Ga$_6$SnTe$_{10}$ (C2, monoclinic) by DD-r2SCANH with spin-orbit coupling => theoretical electronic band gap 1.20 eV
silver pyrosulfate (Ag$_2$S$_2$O$_7$) (P-1, triclinic), free carriers (electrons) by HSE06 + spin-orbit coupling => thermopower at 600 K for a doping level of 1e+18 cm⁻³ -496 μV K⁻¹, thermopower at 600 K for a doping level of 1e+19 cm⁻³ -300 μV K⁻¹, thermopower at 600 K for a doping level of 1e+20 cm⁻³ -126 μV K⁻¹
potassium ferricyanide (K$_3$Fe(CN)$_6$), 1M polytype by DFT (r2SCAN) => ΔE$_f$ -0.18 eV atom⁻¹; vs lab value: K3Fe(CN)6 (phase not stated): formation enthalpy -249.8 kJ/mol (298 K)
Y$_2$HfCo$_2$ (Immm, orthorhombic) by DFT (r2SCAN) => slope of ln(magnetic moment) vs. ln(volume) 6.51, bulk modulus −V(∂P/∂V) 75.4 GPa
monoclinic Cu$_2$SiS$_3$, [001] axis strained by +3.6%, remaining dimensions unchanged by hybrid DFT (HSE06) => theoretical direct band gap 2.180 eV, E$_{strain}$ 9.501 meV/atom, uniaxial stress σ (positive in tension) 4.611 GPa; vs lab value: unstrained Cu2SiS3 (Cc): band gap 2.56 eV (powder)
HfRh$_3$Ge$_2$ (P6$_3$/mmc, hexagonal) by MS-PBEl => near-Fermi-level density of states (DOS, window half-width ≈ 0.4 eV) 0.303 states/eV per atom
α-barium pyrophosphate by hybrid DFT (HSE06) => theoretical electronic band gap 6.97 eV
CaIrIn (Pnma) by DFT (r2SCAN) => interband ε$_2$ at 0.5 eV 34, interband ε$_2$ at 0.75 eV 36, interband ε$_2$ at 1 eV 32, interband ε$_2$ at 1.25 eV 24, interband ε$_2$ at 1.5 eV 23, interband ε$_2$ at 2 eV 20
Hf$_3$Zr$_2$In (Cmmm, orthorhombic) by DFT (r2SCAN) => cell volume per atom 22.3 Å³ per atom
TiSTe (P-6m2, hexagonal) by v2-sregTM => near-Fermi-level density of states (DOS, window half-width ≈ 0.2 eV) 0.764 states/eV per atom, spin polarization ratio near the Fermi energy 18.96 %, highest spin moment of any atom 0.111 Bohr magnetons
RbNb4Cl11 (Pmma) by DFT (r2SCAN) => n(Rb 4p) per atom summed over filled states 6.0, centre of gravity of the occupied Rb 4p states with respect to the top of the valence band -11.57 eV, n(Nb 4d) per atom summed over filled states 3.8, centre of gravity of the occupied Nb 4d states with respect to the top of the valence band -3.01 eV, n(Cl 3p) per atom summed over filled states 5.3, centre of gravity of the occupied Cl 3p states with respect to the top of the valence band -4.77 eV
C21H14ClNO (P-1) by r2SCAN+rVV10 shifted to the HSE06 gap => refractive index in the long-wavelength limit 1.89, optical dielectric constant 3.59, 589 nm refractive index 1.99, optical anisotropy Δn in the long-wavelength limit 0.452, 589 nm birefringence 0.574, reciprocal dispersive power 11